Computed values

When Sr<sub>2</sub>Pt<sub>2</sub>Au intermetallic [C2/c, No. 15] is calculated with DFT (r2SCAN), the calculated band gap is 0.00 eV. We ran DFT (r2SCAN) on sodium copper chloride (NaCuCl<sub>2</sub>) [Pnma, No. 62] and found that its energy above hull is 51 meV/atom, its cohesive energy is 3.19 eV/atom and its density is 2.87 g/cm³. When rubidium zinc plutonium oxide (Rb<sub>2</sub>ZnPu<sub>3</sub>O<sub>12</sub>) [P-1, No. 2] is calculated with r2SCAN+U, the field gradient Vzz (Rb) is -0.40 ×10²¹ V/m², the field gradient's asymmetry (Rb) is 0.72, the quadrupole coupling size (Rb) is 1.31 MHz, the highest NQR line (Rb) is 0.707 MHz, the field gradient Vzz (Zn) is -1.52 ×10²¹ V/m² and the field gradient's asymmetry (Zn) is 0.71. When manganese mercury chloride (MnHgCl<sub>2</sub>) [C2/m, No. 12] (+2.4% (010) biaxial strain) is calculated with PBEsol+SOC, the magnetic moment is 0.00 μB per atom. We ran DFT (r2SCAN) on LiYSeS [R3m] and found that its energy above hull is 6 meV/atom, its cohesive energy is 4.83 eV/atom and its density is 3.94 g/cm³. When rubidium terbium selenide (RbTbSe<sub>2</sub>) [R-3m, No. 166] is calculated with RPBE, the volume is 32.9 Å³ per atom. Experiment gives it a volume of 30.37 Å³/atom (153 K, diffraction). We ran vdW-DF3-opt2 on Cd<sub>2</sub>SiTe<sub>4</sub> [I-4, No. 82] and found that its calculated least direct gap is 0.91 eV. We ran HSE06 + spin-orbit coupling on WTe2 [Pmn21] and found that its undoped carriers of each sign (300 K) is 3.2e+19 per cm³, its undoped carriers of each sign (600 K) is 7.1e+19 per cm³ and its undoped carriers of each sign (900 K) is 1.3e+20 per cm³. We ran r2SCAN+rVV10 on Ag<sub>2</sub>CuSbTe<sub>4</sub> [I-42m, No. 121] and found that its formation energy is -0.01 eV per atom. When TaAu intermetallic [P4/nmm, No. 129] is calculated with PET-OMAD-S (machine-learned potential), the lowest optical phonon at the zone centre (negative if imaginary) is 55.10 cm⁻¹. We ran r2SCAN+rVV10 on HgC4N2H4Br2 [C2/m] and found that its energy above hull is 249 meV/atom, its cohesive energy is 4.22 eV/atom, its density is 4.00 g/cm³ and its formation energy with spin-orbit coupling is -0.104 eV/atom. We ran DFT (r2SCAN) on zinc phosphide (ZnP<sub>2</sub>) [Pna2<sub>1</sub>, No. 33] and found that its mean longitudinal polar phonon is 32 meV.